First-principles data

Crystal, Symmetry, Method, Atomic volume [A^3/atom], expt.
BaMg2SnBi, P4/nmm, r²SCAN+rVV10, 30, -
Pt3Ga, I4/mcm, r²SCAN, 15, Pt3Ga (P4/mbm): volume = 14.76 Å³/atom (diffraction)